DFT results

crystal  space group  system  theory  remark  result
ZnCd₂Te₃  No. 9  Li_Zn  r²SCAN+rVV10 with HSE06 band edges  -  (0/−) thermodynamic transition level above the valence band edge 0.05 eV; (0/−) thermodynamic transition level below the conduction band edge 1.71 eV
Mg4B6O13  I-43m  -  a hybrid's calculation of manganese's light (HSE06 ΔSCF on r²SCAN+U's structure, scaled to measurement)  -  emission energy Eem of Mn²⁺ 2.28 eV
Ta₃YN₆  No. 11  -  HSEsol  -  theoretical smallest direct band-gap energy Eg,dir 1.25 eV; theoretical Eg (with SOC) 1.23 eV; calculated density 10.75 g/cm^3; energy relative to the most stable decomposition products 58 meV per atom
SiP  No. 166  two-dimensional crystal, 3 layers  HSE06+D3  -  cleavage energy Ecl 0.23 J m⁻²
BiSnIn₁₄  No. 123  -  r²SCAN  -  average volume of indium atoms by Bader partitioning 26.4 Å^3; average volume of tin atoms by Bader partitioning 29.3 Å^3; average volume of bismuth atoms by Bader partitioning 31.7 Å^3
AlₓGa₁₋ₓN (x = 0.8125)/InₓAl₁₋ₓN (x = 0.25) heterojunction (substrate: Al₀.₅₆₂₅Ga₀.₄₃₇₅N(101̄0))  -  -  HSE06 + spin-orbit coupling  -  theoretical band gap Eg of the first layer 4.99 eV
Cu2ZnSiSe3S  Cm  -  r²SCAN  -  elastic tensor component C44 44.2 GPa; elastic tensor component C55 45.9 GPa; elastic tensor component C66 21.0 GPa; elastic tensor component C15 -0.5 GPa; elastic tensor component C25 -0.4 GPa; elastic tensor component C35 -0.7 GPa
Ni3Sb2Se2  C2/m  -  r²SCAN  -  elastic tensor component C11 145 GPa; elastic tensor component C12 75.7 GPa; elastic tensor component C13 51.0 GPa; elastic tensor component C22 166 GPa; elastic tensor component C23 65.3 GPa; elastic tensor component C33 158 GPa
Y₂S  No. 129  -  HSE  -  highest Y on-site moment magnitude within atom-centered spheres 0.14 Bohr magnetons
AlAuPtSc  No. 216  -  GGA-PBEsol  -  density of states N(E) averaged over approximately EF ± 0.2 eV 0.461 states/eV per atom; average vF 7.192 10⁵ m/s; GH 15.58 GPa; Hill-averaged Young's modulus 45.19 GPa; elastic modulus C11 172.6 GPa; elastic modulus C12 140.8 GPa
VAgP₂Se₆  No. 1  -  r²SCAN+rVV10  -  number of electrons in occupied 4d states per Ag atom 9.9; occupied Ag 4d band center relative to the valence band maximum -3.46 eV; number of electrons in occupied 3d states per V atom 3.7; occupied V 3d band center relative to the valence band maximum -1.68 eV; number of electrons in occupied 3p states per P atom 3.0; number of electrons in occupied 4p states per Se atom 4.4
RhVNb₆  No. 139  -  r²SCAN  -  modulus of rigidity (G) 60.6 GPa; E 164 GPa; Poisson coefficient 0.35; calculated density 8.75 g/cm^3; bulk modulus B 182 GPa; universal anisotropy 0.32
MoZnBa₂N₄  No. 59  -  r²SCAN  -  ΔE_hull 23 meV per atom; atomisation energy per atom 4.61 eV per atom; calculated density 5.88 g/cm^3
VFr₂I₅  No. 42  -  r²SCAN+U+rVV10  -  ΔE_hull 65 meV per atom; calculated density 4.86 g/cm^3; formation energy per atom including spin-orbit coupling -1.121 eV per atom
Ga₃NiY₂  No. 8  -  r²SCAN  -  elastic tensor component C46 6.6 GPa
ZrCuYS₄  No. 74  -  r²SCAN  -  centroid of the Y-projected phonon DOS 153 cm^-1; centroid of the Cu-projected phonon DOS 105 cm^-1; centroid of the Zr-projected phonon DOS 153 cm^-1; centroid of the S-projected phonon DOS 245 cm^-1
La₃AsS₆  No. 36  -  r²SCAN+rVV10  -  ΔE_hull 69 meV per atom; atomisation energy per atom 5.32 eV per atom; calculated density 4.20 g/cm^3
TiSrSi₃O₉  No. 188  (0001) facet, terminated by a half layer of SrTi, with 3 O beneath, from the bulk band edges  r²SCAN  -  surface electron affinity (EA) 0.44 eV
BiCoLa₃  No. 166  -  GGA-PBEsol  -  theoretical band gap 0.00 eV
ZnCa  No. 63  -  r²SCAN  -  root-mean-square displacement of Ca along one axis at 0 K 0.058 Å; root-mean-square displacement of Zn along one axis at 0 K 0.053 Å
AlK₂H₅  No. 123  -  GGA-PBEsol  -  theoretical lowest direct band-gap energy E_dir 2.545 eV
Zr₈Sc  -  film, in (001) orientation,, about 9 Å thick  HSE  doubtful: this k-mesh is coarse for a metal  work function Φ 3.72 eV
HgMgSi₂P₄  No. 82  La_Hg  r²SCAN with HSE06 band edges  -  number of singly occupied orbitals in the +1 charge state 0.00; number of singly occupied orbitals in the 0 charge state 1
Sn₂BaF₅I  No. 51  V_Ba⁰, 36-atom cell  HSE  doubtful  total spin magnetic moment of the cell 0.500 Bohr magnetons; maximum atom-resolved spin moment 0.178 Bohr magnetons